Simulation summary

| compound | symmetry | system | functional | remark | result | observed |
|---|---|---|---|---|---|---|
| HfRhCu2 | No. 139 | - | r²SCAN | - | plasma frequency ω_p 4.88 eV; rms electron group velocity at E_F 6.26 ×10⁵ m/s; bulk resistivity × electron mean free path 14.6 ×10⁻¹⁶ Ω m²; lowest Drude plasma frequency 4.12 eV; maximum plasma frequency 5.22 eV; resistivity × MFP along the best axis 12.8 ×10⁻¹⁶ Ω m² | - |
| trirutile nickel tantalate | - | - | r2SCAN+U | - | mean linear thermal expansivity at 1000 K 8.0 ×10⁻⁶ K⁻¹; mean linear thermal expansivity at 1300 K 8.1 ×10⁻⁶ K⁻¹ | - |
| BaMnSi2S6 | No. 15 | - | HSE06 | - | calculated band gap 3.14 eV | - |
| bilayer with BN on top of MoTe2 | - | - | HSE06 with r2SCAN's spin-orbit shift | - | calculated band gap of the bottom layer 1.37 eV; calculated band gap of the top layer 5.65 eV | - |
| C6H16GeI2P2 | No. 2 | - | HSE06 | - | calculated direct band gap 3.56 eV; calculated band gap with SOC 3.46 eV; calculated minimum direct band gap with spin-orbit coupling 3.46 eV | - |
| C7H8Cl2O4 | No. 5 | under 4 GPa | r2SCAN+D3(BJ)-ATM | doubtful | hole effective mass (harmonic mean over directions) 8.800 m_0 | - |
| Sr2Bi3 | No. 71 | - | r2SCAN+rVV10 | - | DOS at the Fermi level (SOC included) 0.43 per eV per atom | - |
| AuRhO2 | No. 166 | sheared by +5.4% between the [1-100] and [0001] axes | HSE06 | - | calculated band gap 1.69 eV | - |
| CsCuU2V2O12 | Pc | - | r²SCAN | - | crystal density 5.21 g/cm^3; cohesive energy of the solid 5.99 eV per atom | - |
| LaInW2O8 | No. 82 | - | r²SCAN | - | crystal density 6.81 g/cm^3; decomposition energy (negative if stable) 59 meV atom⁻¹; cohesive energy of the solid 6.25 eV per atom | - |
| K2Nd2US6 | C2/m | - | r2SCAN+rVV10 | - | average volume per atom 29.4 Å³/atom | - |
| BiNi2Te2 | No. 194 | - | r2SCAN+rVV10 | - | optical absorption per unit volume of a small spherical particle in water between 400 and 700 nm 15 μm²/μm³; optical absorption per unit volume of a small spherical particle in water between 700 and 1350 nm 5.2 μm²/μm³ | - |
| Ag3SbTe4 | No. 12 | - | MACE-MPA-0 (machine-learned potential) | - | incompressibility 39 GPa | - |
| Sc2Ni3IrSn4 | No. 115 | - | r²SCAN | - | mean net atomic charge of Sc from Bader analysis 1.61 e; mean net atomic charge of Ni from Bader analysis -0.63 e; mean net atomic charge of Ir from Bader analysis -1.36 e; mean net atomic charge of Sn from Bader analysis 0.01 e | - |
| Ni6OF11 | No. 1 | - | r2SCAN+U | - | incompressibility 123 GPa | - |
| BaCo2Si2 | I4/mmm | - | PBEsol | - | average volume per atom 17.9 Å³/atom | - |
| Pb4SSe2Te | No. 22 | +3% equibiaxial strain in (110) | HSE06 | - | calculated band gap 0.36 eV | - |
| Cr2B3 | No. 63 | - | r²SCAN | - | first-neighbor distance r(B–B) 1.70 Å; minimum chromium–boron bond distance d_min 2.15 Å | - |
| NbTa2C2 | R-3m | - | r²SCAN | - | E_form -0.74 eV per atom | - |
| Ca2MnH6 | Fm-3m | - | r2SCAN shifted to the HSE06 gap | - | static refractive index n(0) 2.01; high-frequency dielectric constant 4.02; refractive index at 589 nm 2.06; direct absorption onset at α = 1 μm⁻¹ 3.33 eV; calculated absorption onset energy minus bandgap 1.19 eV; direct absorption onset at α = 10 μm⁻¹ 4.38 eV | - |
| HfAgNiAl | P63mc | on the lattice of HfPdNiAl | r²SCAN | - | mean nearest-neighbour distance 2.558 Å; mean bond length between the Ag site and its 11 nearest neighbours 2.729 Å | - |
| BaMg2P2 | P-3m1 | - | HSE06 | - | calculated band gap 1.79 eV | - |
| LiH2F3 | No. 62 | - | r2SCAN+rVV10 | - | F_vib(50 K) 130 meV atom⁻¹; F_vib(100 K) 129 meV atom⁻¹; F_vib(200 K) 121 meV atom⁻¹; F_vib(298 K) 107 meV atom⁻¹; F_vib(600 K) 37 meV atom⁻¹; F_vib(1000 K) -104 meV atom⁻¹ | - |
| Ta5Nb | No. 65 | - | r²SCAN | - | average volume per atom 18.1 Å³/atom | - |
| Co21Ge2B6 | Fm-3m | - | r²SCAN | metallic, and in good metals electrons carry most of the heat | Pugh's ratio B/G 2.71; longitudinal sound velocity 6.44 km/s; transverse acoustic velocity 3.20 km/s; average sound velocity 3.60 km/s; Debye temperature 503 K; minimum lattice thermal conductivity 1.6 W/(m K) | - |
| melt-quenched amorphous Al0.5N0.5 | - | - | HSE06 | a learned potential made the glass | calculated band gap including tail states 3.52 eV | - |
| SrHOI | No. 186 | - | r²SCAN | - | conduction-band effective mass 0.36 m_0 | - |
| bixbyite scandium oxide | - | defect pair of Mg incorporated on the Sc sublattice and Al incorporated on the Sc sublattice | HSE06 | - | pairing energy for E_F at midgap (isolated defects minus complex) -0.08 eV; pairing energy for E_F at the CBM (isolated defects minus complex) -0.19 eV; pairing energy for neutral pair from neutral constituents (isolated defects minus complex) 0.17 eV | - |
| TbNi2B2 | No. 15 | - | r²SCAN | - | hyperbolic window width 0.00 eV; mean interband ε″ (800–2500 nm) 33 | - |
| TiCrSi4 | No. 3 | - | r²SCAN | - | single-crystal elastic constant C11 359 GPa; single-crystal elastic constant C12 57.4 GPa; single-crystal elastic constant C13 56.4 GPa; single-crystal elastic constant C22 418 GPa; single-crystal elastic constant C23 55.4 GPa; single-crystal elastic constant C33 331 GPa | - |
| δ-YH2 | Fm-3m | compare: elements | RPBE | - | volume calculated with the RPBE functional 12.03 Å³/atom; E_form (GGA-RPBE) -0.622 eV per atom | volume = 12.02 Å³/atom (diffraction), formation enthalpy = -225 kJ/mol |
| Sc2ZrO | P63/mmc | - | r²SCAN | - | net magnetization 0.00 μB/atom | - |